Task: give the experimental result for LiMnO2 (Pmmn, 8 atoms per cell, diffraction).
Answer: cell volume 73.88 Å³, or 9.23 Å³ per atom

Q: What cell volume has been measured for SrDy2CuO5 (Pnma, Z = 4, diffraction)?
A: 482.7 Å³, or 13.41 Å³ per atom.